Compound & Symmetry & System & Theory & Remark & Result & observed \\
\hline
CsCl-type AlRu & - & (110) biaxial strain, ε = +0.75% & PET-MAD-S 1.6 (machine-learned potential) & - & volume per atom 13.4 Å³ per atom & unstrained AlRu (Pm-3m): volume 13.39 Å³/atom (diffraction) \\
Zn2InSb2 & I4/mmm & - & r²SCAN & - & heat of formation 0.03 eV atom⁻¹ & - \\
film of P-3m1 TiS2(0001) on P6_3/mmc InSe(0001) & - & - & r²SCAN+rVV10 with HSE06 band edges & - & Ev(TiS2) - Ev(InSe) -0.31 eV; Ec(TiS2) - Ec(InSe) -0.82 eV & - \\
MnReIr8 & P4/m & spins up-up-down & GGA-PBEsol & - & average distance from each atom to its closest neighbor 2.674 Å & - \\
melilite-type Ba2Ge2O7Zn & - & - & r²SCAN & signs depend on the cell's orientation & purely electronic Pockels coefficient r41 0.03 pm/V; purely electronic Pockels coefficient r63 0.03 pm/V & - \\
HfNi2Zr2 & P4/mbm, tetragonal & - & r²SCAN & - & magnitude of CQ(Zr) 12.7 MHz; highest Zr NQR frequency 3.68 MHz; principal EFG component Vzz at the Ni site 4.90 ×10²¹ V/m²; nickel electric field gradient (EFG) asymmetry parameter 0.47; magnitude of CQ(Ni) 19.2 MHz; highest Ni NQR frequency 9.94 MHz & - \\
AsAu2Fr & Cmcm, orthorhombic & - & r²SCAN+rVV10 & - & me*[100] 0.095 m_0; me* along c 0.54 m_0; conduction-band effective mass along b 1.1 m_0 & - \\
ZrTaAg & P4/nmm & - & r²SCAN & - & shortest Ag–Ag bond length 2.84 Å; shortest Ta–Ta bond length 2.84 Å; shortest Zr–Ag distance 2.94 Å & - \\
O2RbYb & R-3m, rhombohedral & (10-11) surface, terminated by a half layer of Rb, with O beneath, from the bulk band edges & r²SCAN & - & surface EA 1.28 eV & - \\
AlLa3O6 & Cmc2_1, orthorhombic & interstitial La, at the chemical potential limit most favorable to the defect & r²SCAN with HSE06 band edges & - & E_form (EF at midgap) 1.26 eV & - \\
AsHNa2 & I4mm, tetragonal & - & r²SCAN & - & energy separation between the two highest valence bands 0.00 eV & - \\
C6Ta5Zr & C2/m, monoclinic & - & r²SCAN & - & Re(ε) at 633 nm -7.6; ε″(633 nm) 7.8 & - \\
YHf4Zn5 & P4/mmm & - & r²SCAN & - & DOS(EF) (with SOC) 0.37 per eV per atom; cohesion energy calculated with SO coupling 3.80 eV atom⁻¹ & - \\
amorphous Si69Zr18Al13 oxynitride with 58% N & - & - & r²SCAN+rVV10 & a learned potential made the glass & average BEC of Al 2.79 e; average BEC of N -2.46 e; average BEC of O -2.07 e; average BEC of Si 3.32 e; average BEC of Zr 4.48 e & - \\
I4/mcm CuAl2(110) on P63/mmc WS2(0001) & - & - & r²SCAN+rVV10 & - & minimum interfacial distance 2.60 Å; interface dipole potential -0.05 eV & - \\
AsGa6P5 & C222, orthorhombic & - & evGW@r²SCAN & - & theoretical minimum direct energy gap 2.221 eV & - \\
BaCaSb2Zn & Cmc2_1, orthorhombic & - & r²SCAN+rVV10 & - & heat of formation -1.04 eV atom⁻¹ & - \\
Pb4Zr3TiO12 & Cm & electrons & r²SCAN + spin-orbit coupling & - & Seebeck coefficient α for a doping density of 1e+18/cm³ at room temperature -428 uV/K; Seebeck coefficient α for a doping density of 1e+19/cm³ at room temperature -241 uV/K; Seebeck coefficient α for a doping density of 1e+20/cm³ at room temperature -107 uV/K; Seebeck coefficient α for a doping density of 1e+21/cm³ at room temperature -50 uV/K & - \\
Al2FeIr3 & P4/mmm, tetragonal & - & r²SCAN & - & plasma energy 4.34 eV; square root of the mean-square Fermi velocity 6.63 ×10⁵ m/s; product of electrical resistivity ρ and carrier mean free path λ 20.7 ×10⁻¹⁶ Ω m²; plasma frequency along the direction where it is lowest 3.03 eV; largest principal plasma frequency 4.87 eV; best-axis ρλ 15.9 ×10⁻¹⁶ Ω m² & - \\
Ca3F2Nb4O12 & R-3m, rhombohedral & - & r²SCAN & - & Pugh's ductility index (B/G) 1.50; longitudinal acoustic velocity 7.77 km s⁻¹; sound velocity vT (shear mode) 4.61 km s⁻¹; Debye sound velocity vD 5.11 km s⁻¹; θ_Debye 639 K; theoretical minimum κL 1.7 W/mK & - \\
SrSc2S4 & Pnma & at 600 K & r²SCAN & - & frequency ω at which the normalized cumulative κL reaches 50% 67 cm⁻¹; frequency ω at which the normalized cumulative κL reaches 90% 188 cm⁻¹ & - \\
LuO8Ta2Y & C2, monoclinic & - & GGA-PBEsol & - & εs 19.7 & - \\
Li2CuF6 & Pnnm & - & r²SCAN shifted to the HSE06 gap & - & RI at 589 nm (along a) 1.89; index of refraction along b at a wavelength of 589 nm 2.10; RI at 589 nm (along c) 1.95 & - \\
Ga3VO6 & P-1 & - & r²SCAN+U & - & volume per atom 10.7 Å³ per atom & - \\
CeCs2Li2S4 & C2/m, monoclinic & - & r²SCAN+rVV10 & - & shortest Li–S distance 2.42 Å; shortest Ce–S distance 2.71 Å; shortest Cs–S distance 3.53 Å & - \\
GaLiPdZr & F-43m, cubic & - & r²SCAN & - & theoretical electronic band gap 0.99 eV & - \\
SSc3Se2 & Immm, orthorhombic & uniaxial [001] strain of +1% & GGA-PBEsol & - & mean density of states in a window of roughly ±0.2 eV centred on EF 0.529 states/eV per atom; E(ε) − E(0) 0.531 meV/atom; stress along the uniaxial loading direction (positive for tension) 0.948 GPa & - \\
CaWO4 & I41/a & - & BEEF-vdW & - & aggregate shear modulus 33.0 GPa; aggregate Young's modulus 85.0 GPa; orientation-averaged Poisson's ratio 0.290; elastic stiffness coefficient c11 125 GPa; elastic stiffness coefficient c12 45.3 GPa; elastic stiffness coefficient c13 41.1 GPa & shear modulus 37 GPa, Young's modulus 96 GPa, Poisson's ratio 0.29, C11 143 GPa (single crystal, 293 K), C12 61 GPa (scheelite, single crystal, 298 K), C13 41 GPa (scheelite, single crystal, 298 K) \\
BiSnTe & P-3m1, trigonal & - & HSE06, intrinsic part, bands filled at 300 K & - & spin-Hall conductivity (SHC) at the HSE06 level 634 ħ/e S/cm; σSH (HSE06, spin ∥ spin current) 164 ħ/e S/cm & - \\
LuRhF7 & P21 & - & r²SCAN & - & shortest Rh–F distance 1.89 Å; shortest Lu–F distance 2.10 Å & - \\
Ni2Ga2O5 & C2/m & - & r²SCAN+U & - & volume per atom 9.9 Å³ per atom & - \\
BaCs2Te2 & Ibam, orthorhombic & - & GGA-PBEsol & - & theoretical electronic band gap 1.91 eV & - \\